| formula | symmetry | system | functional | remark | cell volume per atom [Å3/atom] | observed |
|---|---|---|---|---|---|---|
| Rb2CaCdF6 | Fm-3m | - | PBEsol | - | 17.3 | - |
| Y3Ni2Sn3 | Cmcm | - | r2SCAN | - | 22.1 | - |
| Al3 Si1 Sr1 | No. 107 | - | r2SCAN | - | 21.2 | - |
| SiO2 | I-42d | - | r2SCAN | - | 14.9 | SiO2 (P3221): volume = 12.55 Å³/atom (diffraction) |
| Sc1 Se5 | No. 63 | - | r2SCAN | - | 27.0 | - |
| Se6 Sn2 Te1 | No. 12 | - | rev-vdW-DF2 | - | 26.9 | - |
| Ga2SeS | P2/m | - | PBEsol | doubtful: it relaxed to a cell whose proportions differ from the given one's by over 8% | 23.8 | - |
| Ga2 H6 Sr1 | No. 160 | - | HSE06+D3(BJ) | - | 14.0 | - |
| ordered Sn<sub>0.5</sub>Ge<sub>0.5</sub> | No. 164 | at 2 GPa | PBEsol | - | 27.6 | - |
| PdAu5 | Cmmm | - | HSE06 | - | 17.1 | - |
| CaLaGeSn | Amm2 | - | PBEsol | - | 27.7 | - |
| Pd1 Pt4 W1 | No. 47 | - | MACE-MPA-0 (machine-learned potential) | - | 15.5 | - |